Computed values

crystal & space group & system & theory & result & experiment \\
\hline
Ba7AuSb2O2 & No. 139 & - & r²SCAN+rVV10 & computed band gap 0.00 eV & - \\
Mn6AlSi & No. 123 & - & r2SCAN & plasma frequency 3.46 eV; rms Fermi velocity 3.67 ×10⁵ m/s; resistivity times mean free path 15.7 ×10⁻¹⁶ Ω m²; lowest plasma frequency 1.78 eV; highest plasma frequency 4.05 eV; resistivity times mean free path along best axis 11.6 ×10⁻¹⁶ Ω m² & - \\
CsHF3 & No. 14 & - & r2SCAN & nearest neighbours (H–F) 1.06 Å; nearest neighbours (F–F) 1.51 Å; nearest neighbours (Cs–F) 2.97 Å & - \\
wolframite-type NiWO4 & - & transition: Néel & HSE06 fit to orders & mean-field Néel temperature by the fit to orders in HSE06 41 K; Curie-Weiss temperature by the fit to orders in HSE06 -18 K; magnon bandwidth by the fit to orders in HSE06 16 meV; magnon speed by the fit to orders in HSE06 5.9 km/s & Curie-Weiss temperature = -106 K (along a, by magnetic susceptibility, on a single crystal) \\
Ba4Se3S & Cmmm & - & r²SCAN+rVV10 shifted to the HSE06 gap & refractive index at long wavelengths 2.17; electronic permittivity 4.71; refractive index at 589 nm 2.29; birefringence at long wavelengths 0.001; birefringence at 589 nm 0.001; Abbe number 11 & - \\
Cd4Te3Se & No. 160 & Se-site N, in the growth regime where the defect forms most readily & r²SCAN+rVV10 with HSE06 band edges & formation energy with Fermi level in mid gap 3.04 eV & - \\
Cd2Hg4Se3S3 & No. 1 & - & GW (G0W0 from r²SCAN) & computed band gap 0.39 eV & - \\
Cd2HgSSe2 & I-4m2 & - & SCAN & computed smallest direct gap 0.335 eV & - \\
YCuAs2 & I4/mmm & - & r2SCAN & absorption of a small sphere in water (400 to 700 nm) 15 μm²/μm³; absorption of a small sphere in water (700 to 1350 nm) 5.8 μm²/μm³ & - \\
K6HgS4 & No. 186 & - & r²SCAN+rVV10 & mean Bader basin volume (K) 22.1 Å³; mean Bader basin volume (Hg) 23.9 Å³; mean Bader basin volume (S) 39.2 Å³ & - \\
Ca2AlSi2 & No. 127 & - & r2SCAN & wavelength (dip in reflectance) 630 nm; reflectance (dip in reflectance) 40 % & - \\
HfZrAl & No. 194 & - & r2SCAN & elastic constant (C11) 200 GPa; elastic constant (C12) 97.3 GPa; elastic constant (C13) 54.9 GPa; elastic constant (C33) 204 GPa; elastic constant (C44) 68.2 GPa & - \\